Calculated properties

We ran HSE06 on TiAl5 [Amm2, no. 38] and found that its formation energy from the elements is -0.15 eV per atom.
When silver aluminate (AgAlO2) [I-42d, no. 122] is calculated with BLYP, the formation energy from the elements is -2.13 eV per atom.
We ran rMS-RPBEl on TaTiRu4Rh2Al4 [I4mm, no. 107] (remark: doubtful: it includes the strain energy of another functional's geometry) and found that its formation energy from the elements is -0.84 eV per atom.
We ran r2SCAN on V4WMo [F-43m] and found that its formation energy from the elements is -0.02 eV per atom.
We ran r2SCAN+U on Sr8CoFe7O24 [Pm-3m, no. 221] and found that its formation energy from the elements is -2.19 eV per atom.
When Cu4Ga4SeSTe6 [Pm] is calculated with r2SCAN (remark: doubtful: it includes the strain energy of another functional's geometry), the formation energy from the elements is -0.13 eV per atom.
When ordered AlZr0.5Ti0.5 [P4mm, no. 99] is calculated with rev-vdW-DF2, the formation energy from the elements is -0.19 eV per atom.
We ran MACE-MPA-0 (machine-learned potential) on In3Al2GaSb6 [P31m] and found that its formation energy from the elements is -0.13 eV per atom.
When HgZnTe2 [P-4m2] is calculated with HSE06, the formation energy from the elements is -0.44 eV per atom.
When TaPt6Sn [P4/mmm, no. 123] is calculated with PBEsol, the formation energy from the elements is -0.55 eV per atom.
When Sr5P8 [C2/m, no. 12] is calculated with r2SCAN+rVV10, the formation energy from the elements is -1.07 eV per atom.
When Al3NiS6 [R-3, no. 148] is calculated with r2SCAN, the formation energy from the elements is -0.94 eV per atom.
Measurements on GdPd3 (Pm-3m) find a formation enthalpy of -319 kJ/mol (powder, direct synthesis calorimetry). When GdPd3 [Pm-3m, no. 221] is calculated with AM05, the formation energy from the elements is -0.84 eV per atom.
We ran r2SCAN on ZnPd5As [P4/mmm, no. 123] and found that its formation energy from the elements is -0.43 eV per atom.
When Rh3Cu2Ag2 [Amm2, no. 38] is calculated with PBEsol, the formation energy from the elements is 0.15 eV per atom.
When TaPt2Se3Te3 [P3m1, no. 156] is calculated with r2SCAN+rVV10, the formation energy from the elements is -0.46 eV per atom.